MgNi4O8 [R-3m] by r2SCAN+U → highest lattice vibrational frequency 680 cm-1, highest long-wavelength LO phonon frequency ω_LO 674 cm-1, average phonon wavenumber 445 cm-1, Debye temperature from the mean lattice vibrational frequency 854 K, largest phonon band gap 0 cm-1, vibrational zero-point energy 82.8 meV per atom
rhombohedral Bi1 Ca3 O6 [R-3, No. 148] by DFT (r2SCAN) (remark: may be too low, without LO-TO splitting) → highest lattice vibrational frequency 595 cm-1
tetragonal F6 Fe1 Mn2 [P42/mnm, No. 136] by r2SCAN+U → highest lattice vibrational frequency 503 cm-1, highest long-wavelength LO phonon frequency ω_LO 503 cm-1, average phonon wavenumber 245 cm-1, Debye temperature from the mean lattice vibrational frequency 470 K, largest phonon band gap 0 cm-1, vibrational zero-point energy 45.6 meV per atom
Ti2Ag [I4/mmm] by DFT (r2SCAN) → highest lattice vibrational frequency 296 cm-1, average phonon wavenumber 179 cm-1, Debye temperature from the mean lattice vibrational frequency 344 K, largest phonon band gap 0 cm-1, vibrational zero-point energy 33.3 meV per atom, isochoric specific heat capacity (298 K) 0.342 J g⁻¹ K⁻¹
triclinic La6 O12 Sn1 [P-1, No. 2] by DFT (r2SCAN) (remark: has imaginary modes; may be too low, without LO-TO splitting) → highest lattice vibrational frequency 561 cm-1
Cd4TeS3 [R3m] by r2SCAN+rVV10 (remark: may be too low, without LO-TO splitting) → highest lattice vibrational frequency 298 cm-1
LaTa7O19 [P-6c2] by DFT (r2SCAN) → highest lattice vibrational frequency 991 cm-1, average phonon wavenumber 375 cm-1, Debye temperature from the mean lattice vibrational frequency 719 K, largest phonon band gap 45 cm-1, vibrational zero-point energy 69.7 meV per atom, isochoric specific heat capacity (298 K) 0.295 J g⁻¹ K⁻¹
monoclinic Ga1 O4 Ru1 [P21/c, No. 14] by DFT (r2SCAN) → highest lattice vibrational frequency 780 cm-1, average phonon wavenumber 393 cm-1, Debye temperature from the mean lattice vibrational frequency 754 K, largest phonon band gap 0 cm-1, vibrational zero-point energy 73.1 meV per atom, isochoric specific heat capacity (298 K) 0.467 J g⁻¹ K⁻¹
orthorhombic LiMnF4·H2O [Pnma, No. 62] by r2SCAN+U → highest lattice vibrational frequency 3759 cm-1, highest long-wavelength LO phonon frequency ω_LO 3759 cm-1, average phonon wavenumber 616 cm-1, Debye temperature from the mean lattice vibrational frequency 1181 K, largest phonon band gap 2032 cm-1, vibrational zero-point energy 114.5 meV per atom
Mn3In2F8 [C2/m] by r2SCAN+U+rVV10 → highest lattice vibrational frequency 433 cm-1, highest long-wavelength LO phonon frequency ω_LO 426 cm-1, average phonon wavenumber 207 cm-1, Debye temperature from the mean lattice vibrational frequency 397 K, largest phonon band gap 0 cm-1, vibrational zero-point energy 38.5 meV per atom
WC-type niobium nitride by DFT (r2SCAN) → highest lattice vibrational frequency 623 cm-1, average phonon wavenumber 402 cm-1, Debye temperature from the mean lattice vibrational frequency 772 K, largest phonon band gap 74 cm-1, vibrational zero-point energy 74.8 meV per atom, isochoric specific heat capacity (298 K) 0.340 J g⁻¹ K⁻¹ [expt.: NbN (phase not stated): Debye temperature = 309 K]
perovskite potassium nickel trifluoride [Pm-3m, No. 221] by r2SCAN+U → highest lattice vibrational frequency 542 cm-1, highest long-wavelength LO phonon frequency ω_LO 525 cm-1, average phonon wavenumber 236 cm-1, Debye temperature from the mean lattice vibrational frequency 453 K, largest phonon band gap 29 cm-1, vibrational zero-point energy 43.9 meV per atom [expt.: Debye temperature = 479 K (295 K, from elastic constants, VRH average of room-temperature elastic constants of Rousseau et al.)]